calcium indium oxide (CaIn₂O₄) (space group Cm) | hybrid DFT (HSE06) | atomic volume: 14 Å³/atom
WRu2B5 (space group P-3m1) | DFT (r2SCAN) | atomic volume: 9 Å³/atom
NiAl₂ (space group Cmcm) | DFT-PBE | atomic volume: 13 Å³/atom
Y₂Bi₄O₉ (space group C222) | DFT (r2SCAN) | atomic volume: 16 Å³/atom
Al₂SnS₄ (space group I4) | r²SCAN+rVV10 | atomic volume: 23 Å³/atom
TaWMoAsP₂ (space group Cm) | SevenNet-l3i5 (machine-learned potential) | atomic volume: 16 Å³/atom
Ca₂HoBiO₆ (space group R3) | DFT (r2SCAN) | atomic volume: 14 Å³/atom
NbAs (space group I41md) | DFT-PBEsol | atomic volume: 17 Å³/atom [lab value: volume = 17.39 Å³/atom (diffraction)]